Simulation summary

self-consistent phonons (a learned potential corrected by r2SCAN+rVV10, on DFT's structure as the potential relaxed it when warm) predicts that rhombohedral Tl2Zr(BO3)2 (space group R-3m) (temperature: 300) has a static frequency of the softest supercell mode at 300 K from SCPH with an r2SCAN-corrected MLIP of 35 cm^-1, a SCPH static frequency of the lowest cell-doubling phonon at 300 K with an r2SCAN-corrected MLIP of 35 cm^-1, a static SCPH frequency of the lowest zone-center optical mode at 300 K using an r2SCAN-corrected MLIP of 55 cm^-1, a SCPH anharmonicity parameter σ at T = 300 K with quantum nuclear motion, using an interatomic potential corrected to the r2SCAN level of 0.26, a SCPH volume V at T = 300 K with an interatomic potential corrected to the r2SCAN level of 14.21 Å3/atom and a vibrational free energy F_vib at T = 300 K (SCPH, r²SCAN-corrected ML potential) of 41.6 meV per atom.
self-consistent phonons (a learned potential corrected by r2SCAN, on DFT's structure as the potential relaxed it when warm) gives CsAlSiO4 (space group F-43m) (temperature: 300) a static frequency of the softest supercell mode at 300 K from SCPH with an r2SCAN-corrected MLIP of 60 cm^-1, a SCPH static frequency of the lowest cell-doubling phonon at 300 K with an r2SCAN-corrected MLIP of 60 cm^-1, a static SCPH frequency of the lowest zone-center optical mode at 300 K using an r2SCAN-corrected MLIP of 114 cm^-1, a static ω of the lowest optical phonon at Γ (if polar, T = 300 K, SCPH, r²SCAN-corrected ML potential) of 114 cm^-1, an anharmonicity measure σ at 300 K from SCPH with an r2SCAN-corrected potential of 0.19 and a SCPH volume V at T = 300 K with an interatomic potential corrected to the r2SCAN level of 16.84 Å3/atom. Experimentally, CsAlSiO4 (Pna21) has a volume of 16.22 Å³/atom (diffraction).